We ran HSE06 hybrid DFT on a (0001)-oriented surface of BiRu₂O₆ [P-31m, #162] (half a layer of Bi termination above 3 O, from the bulk band edges) and found that its surface IP is 4.42 eV.
We ran HISS on a (110) film of CsSnS3 (about 7 Å thick) and found that its IP is 6.15 eV.
We ran HSE06 hybrid DFT on a (010)-oriented surface of KCaBr₃ (potassium calcium bromide) [Pnma, #62] (Br termination above Ca, from the bulk band edges) and found that its surface IP is 7.44 eV.
When a (001)-oriented surface of BiTa₃O₉ [P2₁/m, #11] (2 O termination above Bi, from the bulk band edges) is calculated with HSE06 hybrid DFT, the surface IP is 7.48 eV.
We ran r2SCAN meta-GGA on a (001)-oriented surface of orthorhombic yttrium fluoride (2 F termination above F, from the bulk band edges) and found that its surface IP is 8.98 eV.
We ran HSE06 hybrid DFT on a (001)-oriented surface of Dy₄B₄O₁₁F₂ [C2/c, #15] (B termination above O and O, from the bulk band edges) (remark: 4f levels left out) and found that its surface IP is 7.93 eV.
When the (001) surface of tetragonal SrTiO3 [I4/mcm] (ending in TiO2 over SrO, from the bulk band edges) is calculated with HSE06 hybrid DFT, the surface IP is 7.27 eV. Experiment gives SrTiO3 (cubic perovskite, Pm-3m) a surface ionisation energy of 7.5 eV ((001) face, photoelectron spectroscopy).
We ran MS-PBEl on a (100)-oriented surface of BiBO₃ (bismuth orthoborate) [P2₁/c, #14] (film 12.4 angstroms in thickness) and found that its surface IP is 5.71 eV.
We ran r2SCAN meta-GGA on a (101)-oriented surface of AgCuIn₂S₄ [I-4, #82] (S termination above In, from the bulk band edges) and found that its surface IP is 5.53 eV.
We ran DFT (PBEsol) on a (11-20)-oriented surface of CuSiAsS [R3m, #160] (film 3.8 angstroms in thickness) and found that its surface IP is 5.34 eV.
We ran r2SCAN meta-GGA on a (101)-oriented surface of AgCd₂AlS₄ [I-42m, #121] and found that its surface IP is 6.02 eV.
When a (10-1)-oriented surface of LaAg₂InF₈ [P2/m, #10] (2 F termination above 2 F and LaAg₂In, from the bulk band edges) is calculated with HSE06 hybrid DFT, the surface IP is 8.20 eV.
When a (010)-oriented surface of Ba₅Ti₂Tc₂O₁₃ [Cmcm, #63] is calculated with r2SCAN meta-GGA, the surface IP is 1.82 eV.
When a (100)-oriented surface of BaSrTi₂O₆ (BST50) [P4/mmm, #123] (Ti₂O₄ termination above BaSrO₂, from the bulk band edges) is calculated with r2SCAN meta-GGA, the surface IP is 6.85 eV.
When a (001)-oriented surface of Ba₂CaF₆ [Immm, #71] (Ba termination above 2 F, from the bulk band edges) is calculated with HSE06 hybrid DFT, the surface IP is 7.42 eV.
When the (001) surface of Ca5Cu6O12 [P2/c] (ending in half a plane of Cu over O and Ca, from the bulk band edges) is calculated with r2SCAN meta-GGA, the surface IP is 4.30 eV.
We ran HSE06 hybrid DFT on Sb_Se in a sheet of Mg₂SeI₂ (1 in every 7 substituted) and found that its IP is 6.21 eV.
When a (10-14)-oriented surface of PbSnTe₂ [R-3m, #166] (PbSnTe₂ termination above PbSnTe₂, from the bulk band edges) is calculated with HSE06 hybrid DFT, the surface IP is 4.44 eV.
When a (010)-oriented surface of SnGeBi₂Se₅ [Cm, #8] (film 8.7 angstroms in thickness) is calculated with DFT (PBEsol), the surface IP is 4.66 eV.
When a (0001)-oriented surface of apatite-type barium fluoride phosphate (half a layer of Ba termination above 3 O, from the bulk band edges) is calculated with r2SCAN meta-GGA, the surface IP is 5.26 eV.
When the (100) surface of MgAl2O4 [Cmcm] (ending in MgAl2O4 over MgAl2O4, from the bulk band edges) is calculated with r2SCAN meta-GGA, the surface IP is 6.57 eV.
When the (101) surface of FePdTeO6 [P42nm] (ending in O over Te, O and O, from the bulk band edges) is calculated with HSE06 hybrid DFT, the surface IP is 6.60 eV.
When a (110)-oriented surface of PbSn₂S₂Se [Cmc2₁, #36] (film 17.0 angstroms in thickness) is calculated with DFT-LDA (remark: doubtful: the cells may differ in a second way, such as a distortion that only some of them made, so their differences needn't come from the stated change), the surface IP is 4.93 eV.
We ran HSE06 hybrid DFT on a (10-10)-oriented surface of 2H-cuprous ferrite [P6₃/mmc, #194] (CuO₂ termination above 2 Fe, from the bulk band edges) and found that its surface IP is 5.91 eV.